Calculated properties

orthorhombic NbRhP (niobium rhodium phosphide) (space group Pnma)
functional: DFT (r2SCAN)
Nb 4d contribution to N(E_F) in states per eV per Nb atom: 0.98
Rh 4d contribution to N(E_F) in states per eV per Rh atom: 0.54
P 3p contribution to N(E_F) in states per eV per P atom: 0.16

tetragonal MgMnInO₄ (magnesium manganese indium oxide) (space group P4₁22)
functional: r2SCAN+U
size of the Mn NMR quadrupolar coupling C_Q: 30.8 MHz
highest ν_NQR(Mn): 9.10 MHz
principal component of the electric field gradient at the indium site: -1.95 ×10²¹ V/m²
EFG asymmetry parameter η at the In site: 0.12
size of the In NMR quadrupolar coupling C_Q: 36.5 MHz
highest ν_NQR(In): 6.07 MHz

orthorhombic GeSiC (space group Imm2)
functional: DFT (r2SCAN)
softest optical mode frequency at q = 0 (negative if unstable): 133.9 cm-1

triclinic C₁₂H₁₈N₄O (space group P-1)
functional: r2SCAN+rVV10
volume per atom: 8.2 Å^3/atom

orthorhombic Au₂Zn₃ intermetallic (space group Fdd2), (1 0 0) facet, film thickness 9.2 Å
functional: r2SCAN+D4
work function Φ: 4.69 eV

diopside (CaMgSi₂O₆)
functional: r2SCANh
rigidity modulus μ of the isotropic aggregate: 75.1 GPa
Young's modulus (isotropic average): 186 GPa
isotropic Poisson ratio ν: 0.237
elastic stiffness coefficient c11: 218 GPa
elastic stiffness coefficient c12: 76.6 GPa
elastic stiffness coefficient c13: 60.2 GPa
experiment: shear modulus 64.9 GPa (diopside, single crystal, 298 K, isotropic average), Young's modulus 170 GPa (diopside, sintered bioceramic), Poisson's ratio 0.26 (diopside, polycrystal, quasi-isotropic average)

monoclinic Mn₂CrSe₃S (space group Cm), temp. 600 K
functional: DFT (r2SCAN)
50% thermal conductivity accumulation frequency at 100 nm grain size: 57 cm-1
90% thermal conductivity accumulation frequency at 100 nm grain size: 125 cm-1

Ag2Cu (space group P4/mmm), neutral Cu vacancy, 24-atom cell
functional: hybrid DFT (HSE06)
density of states N(E) averaged over approximately E_F ± 0.4 eV: 0.235 states/eV per atom

cubic MgWO₄ (magnesium tungsten oxide) (space group P-43m)
functional: r2SCAN+U
volume per atom: 13.5 Å^3/atom
experiment: MgWO4 (P2/c): volume 11.00 Å³/atom (diffraction)

tetragonal YRuZn₂ intermetallic (space group I4/mmm), (1 0 0) facet, film thickness 8.0 Å
functional: hybrid DFT (HSE06)
remark: doubtful: it includes the strain energy of another functional's geometry
specific surface energy: 1.38 J/m²

orthorhombic BaCrO₄ (barium chromium oxide) (space group Pnma)
functional: DFT (r2SCAN)
crystal cohesive energy: 5.40 eV atom⁻¹

monoclinic CaPt₂Al₃ intermetallic (space group C2/m)
functional: DFT (r2SCAN)
volume per atom: 19.1 Å^3/atom